DFT results

- Y₅ZnAl₄ (P4/mmm, #123): DFT-r2SCAN Vzz(Zn) 1.44 ×10²¹ V/m², η of the EFG at Zn 0.00, modulus of the zinc nuclear quadrupole coupling e²Qq/h 4.25 MHz, highest-frequency Zn NQR line 1.28 MHz
- Ag4AuIn (C2/m): DFT-r2SCAN color coordinate L* 89, a* value 4, CIE b* 6, chroma (C*ab) 8
- RbHoMgBr6 (P-31c): r2SCAN+rVV10 me* in the ab plane 1.6 m0, electron effective mass along [001] 11 m0
- InMoF₆ (R-3, #148): r2SCAN+U net magnetization 0.4 μ_B/atom
- LaZnAsN (P63mc): DFT-r2SCAN Bader partial charge averaged over La sites 1.85 e, Bader partial charge averaged over Zn sites 0.64 e, Bader partial charge averaged over As sites -0.94 e, Bader partial charge averaged over N sites -1.55 e
- Y₄MgAuZn₂ (R-3m, #166): DFT-r2SCAN worst-axis ρ0λ 18.9 ×10⁻¹⁶ Ω m²
- NpAsS (P2₁/m, #11): DFT-r2SCAN calculated band gap Eg 0.0 eV
- CsKZnH₄ (Cmcm, #63): r2SCAN shifted to the HSE06 gap na(589 nm) 1.72, RI at 589 nm (along b) 1.71, c-axis refractive index at 589 nm 1.74
- CaIn₂TiO₆ (R3, #146): AM05 calculated min. direct gap 2.841 eV
- Mg₆SeTe₅ (R3, #146), biaxially strained by +3% in the (10-10) plane: PET-OMat-S (machine-learned potential) strain energy Es 10.68 meV atom⁻¹, average in-plane stress (tensile positive) 1.700 GPa
- Ni₄₄Ta₃₁B₁₈P₇ metallic glass (at.%): DFT-r2SCAN (remark: a learned potential made the glass) phonon heat capacity Cv(500 K) in the harmonic approximation 0.274 J g⁻¹ K⁻¹, phonon heat capacity Cv(600 K) in the harmonic approximation 0.279 J g⁻¹ K⁻¹
- ScInTeO6 (P312): DFT-r2SCAN mean Bader basin volume V_Bader of Sc 8.9 Å³, mean Bader basin volume V_Bader of In 11.4 Å³, mean Bader basin volume V_Bader of Te 8.4 Å³, mean Bader basin volume V_Bader of O 13.3 Å³
- NbVS₄ (Pm, #6): r2SCAN+rVV10 C46 2.6 GPa
- CsRbUCl₆ (P-31c, #163): r2SCAN+U net magnetization 0.2 μ_B/atom
- V₄O₅F₇ (P2₁, #4): r2SCAN+U formation enthalpy -2.8 eV atom⁻¹
- NbAs (niobium arsenide) (I4₁md, #109): rev-vdW-DF2 atomic volume 18 Å^3/atom [experiment: volume 17.39 Å³/atom (diffraction)]
- Ag₃CuS₂ (I4₁/amd, #141): DFT-r2SCAN (remark: has imaginary modes) electronic contribution to the dielectric constant 9.86, refr. index 3.14, birefringence Δn 0.011, below-bandgap Fresnel reflectance 0.267, optical polarizability 19.6 Å³ per formula unit, largest ωLO among the polar modes 380 1/cm
- Cs₃Rb₂InCl₆ (C2/m, #12): r2SCAN+rVV10 hull distance 61 meV atom⁻¹, atomization energy per atom 3.27 eV atom⁻¹, mass per unit volume 3.31 g/cm³
- phenakite-type beryllium phosphorus nitride: DFT-r2SCAN Fröhlich polaron constant α of conduction electrons 1.27, electron polaron binding energy 169 meV, Fröhlich coupling constant α for holes 1.28, polaronic binding energy of a hole 171 meV, average longitudinal optical (LO) phonon energy 131 meV
- ScAlO₃ (scandium aluminate) (R-3, #148): DFT-r2SCAN (remark: doubtful) reciprocal of the direction-averaged inverse hole effective mass 2.027 m0
- ZrSnO₄ (I4₁/amd, #141): DFT-HSE06 lowest zone-center optical phonon frequency (negative if imaginary) 79.57 1/cm
- orthorhombic antiperovskite Ca₃AsN, V_N[0] defect, N-rich chemical potentials: DFT-r2SCAN unrelaxed E_form 4.18 eV
- Mg4NiRh (I422): DFT-r2SCAN DOS at EF 0.38 per eV per atom
- Na₃Sr₂SbO₆ (C2/m, #12): r2SCAN shifted to the HSE06 gap E_onset (direct absorption, α = 1/μm) 4.44 eV, calculated optical absorption onset relative to Eg 0.41 eV, E_onset (direct absorption, α = 10/μm) 5.04 eV, 589 nm absorption coefficient due to k-conserving transitions 0.00 per μm, ideal solar cell efficiency for a 0.5 μm thick absorber with direct absorption only 0.0 %